Calculated properties

Task: estimate the r2SCANh result for gallium bismuth phosphide (Ga2BiP) in I-42d.
Answer: calculated band gap E_g 0.63 eV

Task: estimate the hybrid DFT (HSE06) result for Cd4ZnS5 in R3m (+2.4% biaxial strain in the (0001) plane, other dimensions held).
Answer: calculated band gap E_g 2.12 eV

Task: estimate the hybrid DFT (HSE06) result for HgPdSe2 in C2/m.
Answer: calculated band gap E_g 1.16 eV

Task: estimate the DFT (LDA) result for TiNb intermetallic in P-6m2 (superlattice, 1/1 stacking).
Answer: calculated band gap E_g 0.00 eV

Q: What does DD-r2SCANH give for magnesium gallium telluride (MgGa2Te4) in P-42m?
A: The calculated band gap E_g is 1.68 eV.

Task: estimate the DFT (r2SCAN) result for Mn2FeIr2CoAlGa in Pmm2 (1 + 1 superlattice).
Answer: calculated band gap E_g 0.00 eV

Task: estimate the hybrid DFT (HSE06) result for hafnium titanium oxide (HfTi2O6) in Pbcn.
Answer: calculated band gap E_g 4.85 eV

Task: estimate the DFT-PBEsol result for zirconium tantalum niobium silicide (ZrTa2NbSi2) in Cm.
Answer: calculated band gap E_g 0.00 eV

Task: estimate the hybrid DFT (HSE06) result for the Y2CN2O2(11-20) surface in P-3m1 (9.2-Å-thick slab).
Answer: calculated band gap E_g 4.05 eV

Q: What does G₀W₀@r2SCAN give for rocksalt lithium bromide (using the r²SCAN-relaxed structure)?
A: The calculated band gap E_g is 7.77 eV.
Measurements on it find a band gap of 7.6 eV (NaCl structure).

Task: estimate the SCAN result for platinum palladium silicide (PtPdSi) in P4/nmm.
Answer: calculated band gap E_g 0.00 eV

Task: estimate the RS-DDH result for Mg3ZnSi2O8 in Cm (+3% uniaxial strain along [001]).
Answer: calculated band gap E_g 6.68 eV

Task: estimate the r2SCAN+rVV10 result for platinum rhodium telluride (Pt3RhTe8) in C2/m.
Answer: calculated band gap E_g 0.00 eV

Q: What does hybrid DFT (HSE06) give for rubidium potassium manganese bromide (RbKMnBr4) in P2_1/m?
A: The calculated band gap E_g is 4.86 eV.

Q: What does GW (G₀W₀@r2SCAN) give for rubidium strontium niobium oxide (RbSr2Nb3O10) in P4/mmm?
A: The calculated band gap E_g is 3.39 eV.

Task: estimate the hybrid DFT (HSE06) result for Si in P43212.
Answer: calculated band gap E_g 1.74 eV
As measured, Si (diamond cubic, Fd-3m) has a band gap of 1.1 eV.